Calculated properties

r2SCAN+rVV10 gives AuSe₃TlU (Cmcm, orthorhombic) a modulus of the U atomic spin moment with SO coupling of 1.88 μB and a total ms (with SOC) of 1.91 μB per formula unit.
DFT-r2SCAN gives CuLaMgSi₂ (I4̄m2, tetragonal) an electric field gradient Vzz at Si of 2.97 ×10²¹ V/m² and an asymmetry parameter of the electric field gradient at Si of 0.99.
TASK predicts that Ni₂S₆Te (P3̄1m, trigonal) has a DOS within ~0.4 eV of EF of 0.522 states/eV per atom.
r2SCAN+rVV10 gives Ru3S5F2 (Cmcm) a ρ of 5.34 g/cm3, an energy above the lowest-energy combination of other phases of 280 meV per atom and a cohesive energy of 4.49 eV per atom.
DFT-r2SCAN predicts that the (011̄1) facet of FK₂ (P3̄m1, trigonal) has a WF of 2.1 eV.
r2SCAN-L gives ScPd2Pb (Fm-3m) a DOS within ~0.4 eV of EF of 0.501 states/eV per atom.
r2SCAN+rVV10 gives Cl₆HgPaRb₂ (R3, rhombohedral) an E(VB) − E(VB−1) in the spin channel of the valence-band maximum of 1.75 eV and an E_VBM − E_VBM(opposite spin) of 1.74 eV.
r2SCAN+rVV10 gives the (21̄1̄1) facet of Ir₂Rh₇ (P3̄1m, trigonal) a surface energy γ of 2.8 J m⁻².
r2SCAN+U+rVV10 predicts that Br₆CsCuMn (P1, triclinic) has a nearest-neighbour Cu–Br distance of 2.41 angstrom, a nearest-neighbour Mn–Br distance of 2.43 angstrom and a nearest-neighbour Cs–Br distance of 3.57 angstrom.
DFT-r2SCAN gives Bi₆CaSr (Cmmm, orthorhombic) (Cmmm configuration) a DOS within ~0.4 eV of EF of 0.477 states/eV per atom.
DFT-r2SCAN predicts that B1 CaO ((110) biaxial strain, ε = -3.6%) has a mean atomic volume of 13 Å³ per atom. When unstrained CaO (Fm-3m) is measured, the volume is 13.95 Å³/atom (298 K, diffraction).
DFT-r2SCAN predicts that CoGa₂ (Fddd, orthorhombic) has a Re(ε) at 633 nm of 4.2 and an imaginary part of the dielectric function at 633 nm of 11.